Calculated properties

compound	space group	case	method	remark	result	expt.
CdP₄	P2₁/c, no. 14	-	HSE06	-	calculated smallest valence-to-conduction band separation at the same k-point 1.12 eV	optical gap = 1.0 eV (monoclinic, polycrystal, 300 K, optical absorption edge)
Cs₄Hg₂Pb₉	I4mm, no. 107	-	r2SCAN	-	formation enthalpy -0.2 eV/atom	-
CsBaP	P4/nmm, no. 129	-	HSE06	-	calculated smallest valence-to-conduction band separation at the same k-point 1.75 eV	-
Si₂AsP	-	two-dimensional crystal	PBE	-	calculated band gap 1.7 eV	-
NaAu4Cd2	I4/mmm	-	r2SCAN	-	atomic volume 20 Å³/atom	-
AlInN₂	R-3m, no. 166	on the lattice of ScInN2	PBEsol	-	calculated minimum vertical band gap 1.155 eV	Al0.5In0.5N (alloy, wurtzite, P63mc): optical gap = 2.56 eV (film, sputtered on sapphire, degenerate n-type 10^20-10^21 cm-3, Burstein-Moss shifted)
bcc W	-	-1% biaxial strain in the (001) plane	PET-OMAD-S (machine-learned potential)	-	atomic volume 16 Å³/atom	unstrained W (Im-3m): volume = 15.85 Å³/atom (298 K, diffraction)
HfSiC2	P-4m2	-	LAK	-	atomic volume 13 Å³/atom	-
SrS3O10	P1	-	a learned potential, on a structure that the potential relaxed and DFT didn't	-	MLIP-relaxed volume (no DFT relaxation) 15.02 Å³/atom; energy of formation ΔEf from a machine-learned interatomic potential at the geometry optimized with that potential rather than DFT -1.811 eV/atom; MLP-predicted formation energy with respect to competing phases for a structure relaxed by the MLP only, without DFT 27 meV per atom	-
half-Heusler MgPtSb	F-43m, no. 216	-	PBEsol	without LO-TO splitting	ω_max(Γ) 241 cm⁻¹	-
Ni₂Sc₂Se₃	Imm2, no. 44	-	r2SCAN	-	crystallographic density Dx 5.33 g/cm³; E_hull (compound itself excluded from the hull) 217 meV per atom; cohesive energy 4.75 eV/atom	-
CuBe₂BS₄	I-42m, no. 121	-	r2SCAN	-	crystallographic density Dx 3.22 g/cm³; E_hull (compound itself excluded from the hull) 0 meV per atom; cohesive energy 4.52 eV/atom	-
CuCl	F-43m	on the lattice of CuBr	PBE	doubtful: the gap is so narrow that the bands may be inverted	direction-averaged hole mass mh (harmonic mean) 0.717 m0	unstrained CuCl (F-43m): hole mass = 2 m_e
CuPdGaGeSe₄	I-4, no. 82	-	r2SCAN+rVV10	-	atomic volume 22 Å³/atom	-
Al4CrO5(OH)5	Cm	-	r2SCAN+rVV10	-	net spin moment 0.0 Bohr magnetons per atom	-
LiNbB4	Pmmm	-	PBE	-	atomic volume 9 Å³/atom	-
NaCa₄SnSi₂	I4/mcm, no. 140	-	r2SCAN	-	crystallographic density Dx 2.62 g/cm³; E_hull (compound itself excluded from the hull) 34 meV per atom; cohesive energy 3.31 eV/atom; DOS at the Fermi level 0.66 per eV per atom	-
TiCuGa₂	P4/mmm, no. 123	-	PBE	-	crystallographic density Dx 7.09 g/cm³; E_hull (compound itself excluded from the hull) -36 meV per atom; cohesive energy 3.88 eV/atom; DOS at the Fermi level 0.42 per eV per atom	-
KH	Fm-3m	-	PBE	-	direction-averaged hole mass mh (harmonic mean) 1.240 m0; G_VRH 10.59 GPa; isotropic Young's modulus in the Voigt–Reuss–Hill (VRH) scheme 25.29 GPa; elastic modulus C11 28.45 GPa; elastic modulus C12 6.42 GPa	-
Cs2FeSiO4	Pc	-	r2SCAN+U	-	net spin moment 0.0 Bohr magnetons per atom	-
DyMg₄CuAg₄	P4mm, no. 99	-	a learned potential, quasi-harmonic to first order, on a structure that the potential relaxed and DFT didn't	-	average linear thermal expansion coefficient at 300 K (machine-learning potential) 20.6 ×10⁻⁶ K⁻¹; average Grüneisen parameter at 300 K from a machine-learning potential 1.88; αV KT (300 K, ML potential) 4.06 MPa/K; axial thermal expansivity along a at T = 300 K using a machine-learned force field 20.5 ×10⁻⁶ K⁻¹; αb (300 K, MLIP) 20.5 ×10⁻⁶ K⁻¹; thermal expansion coefficient along the c axis at 300 K from a machine-learned potential 20.8 ×10⁻⁶ K⁻¹	-
CsCl	F-43m, no. 216	-	PBE+D3	-	formation enthalpy -2.0 eV/atom	CsCl (Pm-3m): formation enthalpy = -443.04 kJ/mol (298 K)
Hf3Zr2BSb3	P63/mcm	-	r2SCAN+rVV10	-	net spin moment 0.0 Bohr magnetons per atom	-
BaMg₄SnSb₂	P4/mmm, no. 123	-	HSEsol	-	net spin moment 0.0 Bohr magnetons per atom	-